Calculated properties

Au₈In₃Ga₂ (space group C2/m, No. 12) / r²SCAN / minimum gold–gallium bond distance d_min 2.56 Å / minimum gold–indium bond distance d_min 2.81 Å
GaAl₂B₂N₅ (space group Imm2, No. 44) / r²SCAN / lattice parameter along the a axis 2.875 Å / b 14.27 Å / unit-cell edge length c 4.209 Å / density ρ 4.141 g/cm^3 / nearest-neighbor distance averaged over all atoms 1.693 Å / shortest N–neighbor distance in the first coordination shell 1.581 Å
LiNd₂Si₂ (space group P4/mbm, No. 127) / r²SCAN / resistivity × MFP, worst axis 40.8 ×10⁻¹⁶ Ω m² / spin polarization P of the electric current 27 %
Rb2Sn2O3 (space group R-3m) / HSE06 / computed electronic band gap 1.65 eV
Sr₂BN₂F (space group Pnma, No. 62), carbon substituting for nitrogen, 4c site at fractional coordinates (0.15, 0.25, 0.93), growth optimized for forming this defect / r2SCAN with HSE06 band edges / ΔH_f (E_F = E_VBM + E_g/2) 1.40 eV
Hf4ZnC2Bi (space group P-6m2) / r²SCAN / Bi 6s orbital occupancy per atom 1.7 / DOS-weighted average of E − E_F over occupied Bi 6s states -12.00 eV / Bi 6p orbital occupancy per atom 3.4 / DOS-weighted average of E − E_F over occupied Bi 6p states -4.06 eV
CaAg₄Al₆ (space group P-6m2, No. 187) / r²SCAN / modulus of rigidity 19.1 GPa / elastic modulus 53.2 GPa / ν 0.40 / density ρ 5.22 g/cm^3 / bulk modulus under hydrostatic loading 85.1 GPa / universal anisotropy index A^U 3.5
Cr3Ge (space group Pm-3n), (211) surface, ending in Cr over CrGe / r²SCAN / displacement of surface chromium atoms away from the middle of the slab 0.02 Å
cubic AlAs(110)/orthorhombic BaTiO₃(010) stack / r2SCAN+rVV10 / work of separation per unit area 1.62 J/m^2 / minimum interfacial distance 1.82 Å / potential step due to the interface dipole 2.15 eV
ordered Sc₀.₅Al₀.₅N (space group Pmc2₁, No. 26) / r²SCAN / magnitude of e²qQ/h at the Al site 2.60 MHz / position of the highest-frequency peak in the aluminum NQR spectrum 0.699 MHz
η′-Cu₆Sn₅(001) on cubic LuNiSb(110) / r2SCAN+rVV10 with HSE06 band edges (remark: this method failed a lab check: a barrier's change between two metals on one substrate) / E_c − E_F at the interface 0.37 eV / E_F − E_v at the interface -0.02 eV
Sc₄RuRh₃ (space group Pmmm, No. 47) / r²SCAN / volume 16.4 Å³ per atom
Pd8In2Ge (space group Immm) / r²SCAN / average Bader volume per Pd atom 17.0 Å³ / average Bader volume per In atom 14.8 Å³ / average Bader volume per Ge atom 12.6 Å³
Cs4Au3As (space group Pmm2) / r²SCAN / average Bader volume per Cs atom 41.7 Å³ / average Bader volume per Au atom 39.1 Å³ / average Bader volume per As atom 38.0 Å³
Pd2Cd5Cu (space group Cmmm) / PBEsol / softest optical mode frequency at q = 0 (negative if unstable) 10.34 cm-1
MnTi₂S₆ (space group C2/m, No. 12) / r2SCAN+rVV10 / effective mass of electrons along the crystallographic b axis 0.51 mₑ / electron effective mass along a direction 29° from [101] 0.71 mₑ / electron effective mass along a direction 12° from [10−1] 2.1 mₑ
Sc₂Mg₃Co₂ (space group Cmmm, No. 65) / r²SCAN / orbital-resolved DOS at E_F for Sc 3d (eV⁻¹ per Sc atom) 0.51 / orbital-resolved DOS at E_F for Co 3d (eV⁻¹ per Co atom) 0.32
Mg2FeNb2O8 (space group C2/c) / r2SCAN+U / modulus of rigidity 62.2 GPa / elastic modulus 163 GPa / ν 0.31 / density ρ 4.76 g/cm^3 / bulk modulus under hydrostatic loading 139 GPa / universal anisotropy index A^U 0.38
dhcp Pd (space group P63/mmc), +0.8% uniaxial strain along [11-20] / rMS-RPBEl / density of states within about 0.2 eV of the Fermi energy 2.072 states/eV per atom / mean magnitude of the group velocity on the Fermi surface 2.478 10⁵ m/s / E(ε) − E(0) 0.307 meV per atom / uniaxial stress (tension positive) 0.639 GPa
TaVO₄(111) (space group P2/c, No. 13), top layer O, then O and O / r2SCAN+U / E_SS − E_V (filled surface states) 0.19 eV / directionally averaged tensile surface stress 2.7 N/m
V₂NiPt₃ (space group Pmm2, No. 25) / r²SCAN / average Bader volume per V atom 9.3 Å³ / average Bader volume per Ni atom 11.4 Å³ / average Bader volume per Pt atom 17.4 Å³
Ga in place of Si at the interface of Ti3SiC2(0001) on 4H-SiC(0001), 3.05×10¹⁴ per cm² / HSE06 (remark: a lone dopant may differ; an idealized interface; the same calculation in r2SCAN failed its lab check on Si and Ge) / dopant-induced shift of the electron Schottky barrier 0.38 eV
cubic GaN(100)/TiO₂(100) [P4₂/mnm] interface / r2SCAN+rVV10 with HSE06 band edges / VBM of GaN relative to TiO₂ 0.235 eV / CBM of GaN relative to TiO₂ -0.135 eV [observed: the interface of GaN with TiO2: valence band offset 0.09 eV (GaN's edge is the higher, oxidised Ti film, XPS), conduction band offset 0.34 eV (GaN's edge is the higher, oxidised Ti film, XPS)]
zinc aluminate spinel (space group Fd-3m, No. 227), +3.6% biaxial strain parallel to (111) / GW (G0W0@r2SCAN) / computed smallest direct gap 5.999 eV
tetragonal AgInS₂(103)/β-NaN₃(01-12) stack / r2SCAN+rVV10 / work of separation per unit area 0.43 J/m^2 / minimum interfacial distance 2.29 Å / potential step due to the interface dipole 2.11 eV
HfTaCu₂Ge₄ (space group P4mm, No. 99) / r²SCAN / resistivity × MFP, worst axis 82.0 ×10⁻¹⁶ Ω m²
BaLa2PtO5 (space group P4/mbm) / r²SCAN / formation energy -2.90 eV per atom
AgMoTeO₆ (space group P-31c, No. 163) / r2SCAN shifted to the HSE06 gap / computed E_onset − E_g 0.04 eV / absorption threshold for vertical transitions at α = 10 μm⁻¹ 1.76 eV / limiting efficiency of a 0.5-micrometre-thick solar cell based on the direct absorption spectrum 28.0 %
LaMg₂ZnP₃ (space group P6₃/mmc, No. 194), temperature: 300 K / r²SCAN / lattice thermal conductivity 8.4 W/(m K) / κ_L (isotopically pure) 8.7 W/(m K) / κ_ph with boundary scattering for 100 nm grains 4.9 W/(m K) / lattice thermal diffusivity (D_lat) 5.1 mm²/s / C_V/V 1.65 MJ/(m³ K) / mode-heat-capacity-weighted average anharmonic linewidth as a percentage of frequency 1.2
rock-salt KBr (space group Fm-3m) / LDA / ε_inf 2.76 [observed: electronic permittivity 2.36 (NaCl structure, 290 K)]
double perovskite Ca₂FeOsO₆ / HSE06 / computed electronic band gap 2.23 eV [observed: band gap 1.2 eV]
C10F8N2 (space group P21/c) / G0W0+BSE / binding energy of the lowest zero-momentum exciton 1.698 eV / lowest optically allowed excitonic transition energy 4.053 eV / RI at 589 nm (incl. excitons) 1.620